Measured properties

When VB2 (P6/mmm, 3 atoms per cell, powder, 300 K, X-ray diffraction) is measured, the conventional cell volume is 23.76 Å³.
When ZrPo (P63/mmc, Z = 2, diffraction) is measured, the conventional cell volume is 97.2 Å³.
When CoKP3O9 (benitoite type, P-6c2, 28 atoms per cell) is measured, the conventional cell volume is 373.7 Å³.
Researchers measured BaPtSi3 (BaNiSn3 type, I4mm, 10 atoms per cell) and found that its conventional cell volume is 193.9 Å³.
When Ba2YInTe5 (Cmc21, 36 atoms per cell, 153 K, diffraction) is measured, the conventional cell volume is 1278 Å³.
When Pb2Au (I4/mcm, Z = 4, diffraction) is measured, the conventional cell volume is 301.6 Å³.
When BaNi2As2 (I4/mmm, 10 atoms per cell, powder XRD) is measured, the conventional cell volume is 199.8 Å³.
When CaBiOF (P4/nmm, 8 atoms per cell, diffraction) is measured, the conventional cell volume is 195.2 Å³.
Researchers measured PdPb2 (I4/mcm, Z = 4, diffraction) and found that its conventional cell volume is 275.4 Å³.
Researchers measured Ga4Bi2O9 (Pbam, 30 atoms per cell, diffraction) and found that its conventional cell volume is 388.8 Å³.
Researchers measured LaH2 (fcc, Fm-3m, Z = 4, approximate value, X-ray diffraction) and found that its conventional cell volume is 181.3 Å³.
When UAs (NaCl type, Fm-3m, Z = 4, X-ray diffraction) is measured, the conventional cell volume is 194 Å³.
When Ca5(VO4)3Cl (apatite (vanadinite), P63/m, 42 atoms per cell, powder XRD Rietveld) is measured, the conventional cell volume is 603.9 Å³.
Researchers measured ZrGaNi2 (Fm-3m, Z = 4, diffraction) and found that its conventional cell volume is 227.3 Å³.
Researchers measured TcBr4 (Pbca, Z = 8, 157 K, diffraction) and found that its conventional cell volume is 1135 Å³.
Researchers measured LaSiBO5 (P3121, Z = 3, diffraction) and found that its conventional cell volume is 274.3 Å³.
Researchers measured MgNB9 (trigonal, R-3m, hexagonal axes, 66 atoms per cell) and found that its conventional cell volume is 525.5 Å³.
When ErSnAu (F-43m, Z = 4, diffraction) is measured, the conventional cell volume is 288.3 Å³.
When Nd7S6Cl9 (P2/c, Z = 2, diffraction) is measured, the conventional cell volume is 1105 Å³.
Researchers measured Co2Sn3Te3 (R-3, hexagonal axes, 96 atoms per cell, 295 K, synchrotron powder XRD) and found that its conventional cell volume is 2278 Å³.
Researchers measured Ba8V7O22 (R-3m, hexagonal axes, Z = 3, diffraction) and found that its conventional cell volume is 1654 Å³.
Researchers measured YTl (Pm-3m, Z = 1, diffraction) and found that its conventional cell volume is 52.78 Å³.
Researchers measured RbH2PO4 (H2_2, I-42d, 32 atoms per cell) and found that its conventional cell volume is 422.4 Å³.
Researchers measured LiNbO3 (R3c, hexagonal axes, 30 atoms per cell, 298 K, stoichiometric composition, X-ray diffraction) and found that its conventional cell volume is 317.9 Å³.
When SiO2 (β-quartz, P6222, Z = 3) is measured, the conventional cell volume is 118.9 Å³.
Researchers measured CaFeO2 (P4/mmm, 4 atoms per cell, diffraction) and found that its conventional cell volume is 50.78 Å³.
When KCl (rock salt, Fm-3m, Z = 4) is measured, the conventional cell volume is 249 Å³.
When AgI (β, wurtzite, P63mc, Z = 2, 300 K) is measured, the conventional cell volume is 137.2 Å³.
Researchers measured Rb2Ta15O32 (R-3, hexagonal axes, Z = 3, X-ray diffraction) and found that its conventional cell volume is 1902 Å³.
Researchers measured MoB2 (C32 (AlB2 type), P6/mmm, 3 atoms per cell) and found that its conventional cell volume is 24.43 Å³.
When SrAu5 (alloy, P6/mmm, 6 atoms per cell) is measured, the conventional cell volume is 126.6 Å³.
When LiHF2 (CsCl2I type, R-3m, hexagonal axes, 12 atoms per cell) is measured, the conventional cell volume is 103 Å³.